Simulation summary

r²SCAN+U predicts that SrV2F6 in P-31m has a shear modulus μ of 20.8 GPa, a modulus of elasticity in tension of 56.9 GPa, a Poisson coefficient of 0.37, a density of 3.78 g cm⁻³, a bulk modulus B of 71.3 GPa and a universal anisotropy index A^U of 1.5.
DFT-r2SCAN predicts that Ti2ZnIn in P4/mmm has a shear modulus μ of 67.1 GPa, a modulus of elasticity in tension of 166 GPa, a Poisson coefficient of 0.24, a density of 6.61 g cm⁻³, a bulk modulus B of 106 GPa and a universal anisotropy index A^U of 0.51.
DFT-r2SCAN gives CoNiPt2 in P4/mmm a shear modulus μ of 108 GPa, a modulus of elasticity in tension of 279 GPa, a Poisson coefficient of 0.29, a density of 15.8 g cm⁻³, a bulk modulus B of 226 GPa and a universal anisotropy index A^U of 0.55.
In experiments on MgSe (Fm-3m), the bulk modulus is 62.8 GPa (powder, energy-dispersive X-ray diffraction under pressure). In experiments on MgSe (rock salt, Fm-3m), the density is 4.21 g/cm³. DFT-r2SCAN predicts that NiAs-type magnesium selenide in P6_3/mmc has a shear modulus μ of 37.4 GPa, a modulus of elasticity in tension of 94.5 GPa, a Poisson coefficient of 0.26, a density of 4.17 g cm⁻³, a bulk modulus B of 66.1 GPa and a universal anisotropy index A^U of 0.33.
r²SCAN+rVV10 predicts that Sb3AsTe3 in R-3m has a shear modulus μ of 22.0 GPa, a modulus of elasticity in tension of 54.9 GPa, a Poisson coefficient of 0.25, a density of 6.39 g cm⁻³, a bulk modulus B of 33.2 GPa and a universal anisotropy index A^U of 1.8.
DFT-r2SCAN predicts that CoIr2 in C2/m has a shear modulus μ of 146 GPa, a modulus of elasticity in tension of 379 GPa, a Poisson coefficient of 0.29, a density of 18.5 g cm⁻³, a bulk modulus B of 305 GPa and a universal anisotropy index A^U of 0.14.
DFT-r2SCAN predicts that NdCdPO in P4/nmm has a shear modulus μ of 36 GPa and a modulus of elasticity in tension of 94 GPa.
r²SCAN+rVV10 gives strontium zinc oxide (SrZnO2) in Pnma a shear modulus μ of 55 GPa and a modulus of elasticity in tension of 141 GPa.
DFT-r2SCAN gives CaYCo4P4 in P4/mmm a shear modulus μ of 102 GPa, a modulus of elasticity in tension of 242 GPa, a Poisson coefficient of 0.19, a density of 5.86 g cm⁻³, a bulk modulus B of 128 GPa and a universal anisotropy index A^U of 0.27.
DFT-r2SCAN gives MgPt3(SO4)6 in R3 a shear modulus μ of 30.8 GPa, a modulus of elasticity in tension of 76.9 GPa, a Poisson coefficient of 0.25, a density of 4.49 g cm⁻³, a bulk modulus B of 50.6 GPa and a universal anisotropy index A^U of 0.38.
DFT-r2SCAN gives NiRh4Ir4 in I4/mmm a shear modulus μ of 176 GPa, a modulus of elasticity in tension of 444 GPa, a Poisson coefficient of 0.26, a density of 16.8 g cm⁻³, a bulk modulus B of 311 GPa and a universal anisotropy index A^U of 0.27.
DFT-r2SCAN gives Cu2PSe4 in I-42m a shear modulus μ of 13.9 GPa, a modulus of elasticity in tension of 37.4 GPa, a Poisson coefficient of 0.35, a density of 4.99 g cm⁻³, a bulk modulus B of 39.9 GPa and a universal anisotropy index A^U of 1.9.
DFT-r2SCAN predicts that scandium niobate (ScNbO4) in C2/c has a shear modulus μ of 54.6 GPa, a modulus of elasticity in tension of 148 GPa, a Poisson coefficient of 0.35, a density of 5.09 g cm⁻³, a bulk modulus B of 157 GPa and a universal anisotropy index A^U of 2.6.
DFT-r2SCAN gives Li5Zn2Ni3In5O15 in C2 a shear modulus μ of 76 GPa and a modulus of elasticity in tension of 194 GPa.
r²SCAN+U gives CrTa3(PO4)6 in R3 a shear modulus μ of 46.7 GPa, a modulus of elasticity in tension of 114 GPa, a Poisson coefficient of 0.22, a density of 4.07 g cm⁻³, a bulk modulus B of 65.7 GPa and a universal anisotropy index A^U of 1.4.
r²SCAN+rVV10 gives WMo2Te6 in Cmcm a shear modulus μ of 31 GPa and a modulus of elasticity in tension of 73 GPa.
DFT-r2SCAN gives FeCu2Al4 in R-3m a shear modulus μ of 84.2 GPa, a modulus of elasticity in tension of 205 GPa, a Poisson coefficient of 0.22, a density of 4.99 g cm⁻³, a bulk modulus B of 120 GPa and a universal anisotropy index A^U of 0.26.
DFT-r2SCAN gives La2CoPd3As4 in P-4m2 a shear modulus μ of 41.7 GPa, a modulus of elasticity in tension of 111 GPa, a Poisson coefficient of 0.34, a density of 8.23 g cm⁻³, a bulk modulus B of 113 GPa and a universal anisotropy index A^U of 0.26.
DFT-r2SCAN gives Sc4Rh7Ge6 in Im-3m a shear modulus μ of 93 GPa and a modulus of elasticity in tension of 235 GPa.
DFT-r2SCAN predicts that Sc2MgN in P6_3/mmc has a shear modulus μ of 39.1 GPa, a modulus of elasticity in tension of 101 GPa, a Poisson coefficient of 0.29, a density of 2.99 g cm⁻³, a bulk modulus B of 78.4 GPa and a universal anisotropy index A^U of 3.9.
DFT-r2SCAN predicts that YZn3Ga in I4mm has a shear modulus μ of 48.9 GPa, a modulus of elasticity in tension of 124 GPa, a Poisson coefficient of 0.26, a density of 6.63 g cm⁻³, a bulk modulus B of 87.1 GPa and a universal anisotropy index A^U of 0.23.
DFT-r2SCAN gives VCr2Ir5 in Immm a shear modulus μ of 189 GPa, a modulus of elasticity in tension of 466 GPa, a Poisson coefficient of 0.23, a density of 16.9 g cm⁻³, a bulk modulus B of 289 GPa and a universal anisotropy index A^U of 0.48.
DFT-r2SCAN gives CaZn2(AsO4)2 in P-1 a shear modulus μ of 27.2 GPa, a modulus of elasticity in tension of 70.8 GPa, a Poisson coefficient of 0.30, a density of 4.22 g cm⁻³, a bulk modulus B of 57.0 GPa and a universal anisotropy index A^U of 0.91.
DFT-r2SCAN gives Sc4GePSe2 in P2/m a shear modulus μ of 59.8 GPa, a modulus of elasticity in tension of 146 GPa, a Poisson coefficient of 0.22, a density of 4.53 g cm⁻³, a bulk modulus B of 87.6 GPa and a universal anisotropy index A^U of 0.31.